Within PBEsol, InAlAg6Mg8 (I4/mmm) is found to have a volume of 18 Å³/atom.
Within r²SCAN, Sn3AuSr (I4mm) is found to have a volume of 28 Å³/atom.
Experiment gives GaTe (C2/m) a volume of 29.94 Å³/atom (diffraction). GaTe (R-3m) was studied in HSE06+D3(BJ), where its volume equals 29 Å³/atom.
AlFe2Si (P4/mmm) was studied in WC, where its volume equals 11 Å³/atom.
When CaCO3 (R-3c) is measured, the volume is 12.20 Å³/atom (diffraction). CaCO3 (Imm2) was studied in vdW-DF-C09, where its volume equals 12 Å³/atom.
Measurements on FeBO3 (R-3c) find a volume of 8.95 Å³/atom (diffraction). calcite-type FeBO3 (R-3c) was studied in PBE+D3 (remark: D3 may have made this false), where its volume equals 9 Å³/atom.
Measurements on InFeCo2 (Fm-3m) find a volume of 11.67 Å³/atom (diffraction). Heusler InFeCo2 was studied in r²SCAN, where its volume equals 13 Å³/atom.
Ga7N2P3As2 (R3m) was studied in PBEsol, where its volume equals 18 Å³/atom.
Na2TcPb (P3m1) was studied in r²SCAN, where its volume equals 25 Å³/atom.
Within SevenNet-0 (machine-learned potential), ZnCd2O3 (Cc) is found to have a volume of 15 Å³/atom.
A random alloy of Mo0.65Pt0.35S2 (R3m) was studied in r2SCAN+rVV10 (remark: The cell didn't keep the structure that is given, since its atoms moved up to 1.4 Å from their sites, so its values are those of a distorted form), where its volume equals 19 Å³/atom.
Ni4TiHf3Ge4 (I-42m) was studied in r²SCAN, where its volume equals 16 Å³/atom.
When Pt (Fm-3m) is measured, the volume is 15.08 Å³/atom (diffraction). Within r²SCAN, Pt (Fm-3m) is found to have a volume of 15 Å³/atom.
Sn2CdPb2S5 (R-3m) was studied in PBEsol, where its volume equals 24 Å³/atom.
HfAg2GeO5 (P21/c) was studied in r²SCAN, where its volume equals 13 Å³/atom.
Cu2SrSb2 (P4/nmm) was studied in r²SCAN, where its volume equals 22 Å³/atom.